compound & symmetry & system & theory & remark & magnetic moment per atom [μB per atom] & experiment \\
\hline
Na₃MnPu₃S₈ & #166 & - & r²SCAN & - & 1.20 & - \\
D022 VPt₃ & #139 & +2.4% biaxial strain in the (001) plane, other dimensions held & PBEsol & - & 0.12 & unstrained VPt3 (I4/mmm): saturation moment per atom 0.025 μB (4.2 K, high-field magnetization to 150 kOe) \\
LaMgMnSnO₆ & #7 & - & r2SCAN+U & - & 0.00 & - \\
Gd₈AgGa₇O₂₄ & #2 & - & HSE06 & the magnetic order is undecided & 0.00 & - \\
MnAl₂O₄ (manganese aluminum oxide) & #74 & - & r²SCAN & - & 0.00 & - \\
Gd2BiO2 & I4/mmm & +2% biaxial strain in the (001) plane, other dimensions held & SCAN+rVV10 & - & 2.81 & - \\
CaMoO3 & P-1 & - & r²SCAN & - & 0.00 & - \\
Mg₂Sc₃CrS₈ & #166 & - & r²SCAN & - & 0.00 & - \\
BaMnNiAs₂ & #119 & spins parallel & LDA & - & 0.00 & - \\
MnRu₅Al₄ & #123 & - & r²SCAN & - & 0.00 & - \\
MoPd₅Ag₂ & #139 & - & r²SCAN & - & 0.00 & - \\
MgFeRhPd & #216 & - & r²SCAN & - & 1.04 & - \\
Co₅(TeO₃)₄Br₂ & #15 & - & r2SCAN+U+rVV10 & - & 0.00 & - \\
Ga₅As₅H₅IBr₄ & #31 & - & r2SCAN+rVV10 & - & 0.00 & - \\
MnZnF₄ & #15 & - & r2SCAN50 & - & 0.83 & - \\
TaMnPt₂ & #139 & (100) face, 5.8 Å film & PBEsol & - & 0.85 & - \\
Li3Ce2YSe6 & C2/m & - & r²SCAN & - & 0.00 & - \\
Rb₂LiTiBr₆ & #12 & - & r2SCAN+U+rVV10 & - & 0.10 & - \\
cubic boron arsenide & - & - & HSE06+D3 & - & 0.00 & - \\
Na₃Cr₂PuS₆ & #12 & - & r²SCAN & - & 0.92 & - \\
Cs2Rb11Ag2P5 & P63/mmc & - & r2SCAN+rVV10 & - & 0.00 & - \\
antiperovskite Ni₃PdN & - & - & r²SCAN & - & 0.38 & - \\
ZrTi4Be5 & P4/mmm & - & r²SCAN & - & 0.00 & - \\
BiZrO₄ & #2 & - & HSE06 & - & 0.00 & - \\